Simulation summary

Br3InK2 in I4/mmm
functional: DFT-HSE06
computed least direct gap: 2.57 eV

Bi2F3MnO3 in P-1
functional: r2SCAN+rVV10
computed least direct gap: 0.48 eV

ordered Cs0.5Li1.5Te in P-3m1
functional: DFT-HSE06
computed least direct gap: 3.27 eV

Ba2BiO6Y in I4/m
functional: DFT-HSE06
computed least direct gap: 3.76 eV

tin(II) iodide (SnI2) in Pnma
functional: DFT-HSE06
computed least direct gap: 2.65 eV
observed: SnI2 (layered 2H-PbI2 type (1T) monolayer, P-3m1): band gap 2.9 eV (monolayer, film, scanning tunnelling spectroscopy)

Cl5CuLi4 in R3m
functional: DFT-HSE06
computed least direct gap: 3.77 eV

Mg2ZnF6 in P42/mnm
functional: DFT-HSE06
computed least direct gap: 8.27 eV

AgCs2F6Tl in Fm-3m
functional: DFT-r2SCAN
computed least direct gap: 1.18 eV

Fe3O10V3 in P-1
functional: r2SCAN+U
computed least direct gap: 0.88 eV

cubic antiperovskite Ca3NSb
functional: DFT-HSE06
computed least direct gap: 1.09 eV

rubidium hexafluorotantalate (RbTaF6) in P63/mmc
functional: DFT-PBE
computed least direct gap: 6.50 eV

F6HfNaRb in P4/nmm
functional: DFT-r2SCAN
computed least direct gap: 8.12 eV

SbF3 in P63
functional: DFT-HSE06
computed least direct gap: 6.36 eV

AsIn3Se3 in P3m1
functional: HSE06+D3
computed least direct gap: 0.98 eV
density: 5.91 g/cm³

RbAuTe in Pmma
functional: DFT-HSE06
computed least direct gap: 1.52 eV

AsBa2O6Y in Fm-3m
functional: DFT-HSE06
computed least direct gap: 5.42 eV